Simulation summary

Mg2ZnN2 in P3m1; HSE; atomic volume 11.3 A^3/atom
potassium thioantimonate in R3m; r²SCAN; atomic volume 29.1 A^3/atom; vs measured: K3SbS4 (Cmc21): volume = 29.12 Å³/atom (diffraction)
GdSi3 in Pm-3m; r²SCAN; atomic volume 17.8 A^3/atom
LiYSn in Pnma; GGA-PBE; atomic volume 23.3 A^3/atom
NaNCO in R3m, -1% biaxial strain in the (11-20) plane; PET-OMat-S (machine-learned potential); atomic volume 14.7 A^3/atom; vs measured: unstrained NaNCO (R3m): volume = 13.93 Å³/atom (diffraction)
ordered Zr0.5Hf0.5C in Pmmn; MACE-MPA-0 (machine-learned potential); atomic volume 12.9 A^3/atom
NiAlSi in P4/nmm; r²SCAN; atomic volume 13.8 A^3/atom
HfZrGeSi in P4/mmm; AM05; atomic volume 19.2 A^3/atom
AlGa2B3N6 in Cm; GGA-PBEsol; atomic volume 8.4 A^3/atom
silver antimony selenide in Fd-3m; r²SCAN; atomic volume 23.9 A^3/atom
Cs2Hg2I5Br in P1, no spin; r²SCAN; atomic volume 50.9 A^3/atom
manganese(IV) oxyhydroxide in Cc; r2SCAN+U; atomic volume 7.7 A^3/atom
β-silicon carbide, at 15 GPa; AM05; atomic volume 9.7 A^3/atom; vs measured: SiC (F-43m) at ambient pressure: volume = 10.35 Å³/atom (diffraction)
Li2SeCl6 in P312; r2SCAN+rVV10; atomic volume 21.1 A^3/atom
Li6BiSb in P4/mmm, 1 + 1 superlattice; MACE-MPA-0 (machine-learned potential); atomic volume 18.3 A^3/atom
Cs2TlSbI6 in Fm-3m; r2SCAN+rVV10; atomic volume 48.0 A^3/atom
L21 Rh2MnGe; r²SCAN; atomic volume 13.8 A^3/atom
wurtzite zinc oxide; GGA-PBEsol; atomic volume 11.8 A^3/atom; vs measured: volume = 11.90 Å³/atom (293 K, diffraction)
RbNaGe2I6 in P1; r²SCAN; atomic volume 40.2 A^3/atom
GeTa2O7 in F222; GGA-PBE; atomic volume 15.3 A^3/atom
Pb3FeAs8O24 in C2/m; r2SCAN+U+rVV10; atomic volume 11.9 A^3/atom
strontium nitride hydride in R-3m; r²SCAN; atomic volume 19.8 A^3/atom
In3GaAl2Sb3As3 in Pm, 2 + 2 superlattice; GGA-PBEsol; atomic volume 28.5 A^3/atom
ZrWC2 in P-6m2; r2SCAN+rVV10; atomic volume 11.3 A^3/atom